{"compound": "orthorhombic La3BC2Br2", "space_group": "No. 62", "method": "r2SCAN", "average QTAIM atomic volume of La [Å3]": 22.6, "average QTAIM atomic volume of B [Å3]": 8.6, "average QTAIM atomic volume of C [Å3]": 19.0, "average QTAIM atomic volume of Br [Å3]": 32.0}
{"compound": "triclinic HfZrO4(101) [baddeleyite (-101)] with a Pd2Si(10-10) overlayer", "method": "r²SCAN+rVV10", "shortest nearest-neighbor distance across the interface [Å]": 1.66}
{"compound": "tetragonal Ni2SrSi2N", "space_group": "No. 139", "system": "neutral nickel-site vacancy, 30-atom cell, from the pure elements", "method": "r²SCAN+rVV10", "ΔE_f [eV]": 2.12}
{"compound": "zinc-blende GaAs", "system": "(110) face", "method": "r²SCAN+rVV10", "surface energy [J m⁻²]": 0.86, "experiment": "surface energy 0.76 J/m² ((110) face, fracture surface energy)"}
{"compound": "hexagonal Sc3N2S", "space_group": "No. 194", "method": "r2SCAN", "Sc 3d electron count per atom (filled states)": 1.5, "centre of gravity of the occupied Sc 3d states with respect to the Fermi energy [eV]": -3.74, "N 2p electron count per atom (filled states)": 4.3, "centre of gravity of the occupied N 2p states with respect to the Fermi energy [eV]": -4.19, "S 3p electron count per atom (filled states)": 4.8, "centre of gravity of the occupied S 3p states with respect to the Fermi energy [eV]": -4.83}
{"compound": "trigonal Ta2CdBa3O9", "space_group": "No. 164", "system": "lithium on the cadmium site", "method": "HSE06", "transition level (+/-) above E_v [eV]": 0.96, "transition level (+/-) below E_c [eV]": 4.14}
{"compound": "orthorhombic IrGa2O6", "space_group": "No. 58", "method": "r2SCAN", "ΔE_hull [meV per atom]": 118, "cohesion energy [eV atom⁻¹]": 4.68, "crystal density [g/cc]": 7.36, "spin-orbit-corrected formation energy per atom [eV atom⁻¹]": -1.380}
{"compound": "γ-InSe", "space_group": "No. 160", "system": "-3% uniaxial strain along [1-100]", "method": "HSE06+D3", "calculated band gap [eV]": 1.42, "experiment": "unstrained InSe (R3m): band gap 1.26 eV (300 K, Photoluminescence)"}
{"compound": "hexagonal MoS2(0001) with a ZrSe2(0001) overlayer", "method": "r²SCAN+rVV10", "work of separation [J m⁻²]": 0.30, "shortest nearest-neighbor distance across the interface [Å]": 3.41, "potential step due to the interface dipole [eV]": 0.07}
{"compound": "BiHfIrO6", "space_group": "P-31c", "method": "r2SCAN", "nearest-neighbour bond length d(Ir–O) [Å]": 1.97, "nearest-neighbour bond length d(Hf–O) [Å]": 2.08, "nearest-neighbour bond length d(Bi–O) [Å]": 2.36}
{"compound": "tetragonal ZnIr2CaSi", "space_group": "No. 129", "method": "r2SCAN", "L*": 80, "CIE 1976 a* coordinate": -3, "yellowness (b*)": 6, "C* value in CIELAB color space": 7}
{"compound": "Fm-3m SrF2(110) on R3m BaTiO3(11-20)", "method": "r²SCAN+rVV10 with HSE06 band edges", "valence-band offset (SrF2 minus BaTiO3) [eV]": -3.01, "conduction-band offset (SrF2 minus BaTiO3) [eV]": 2.39}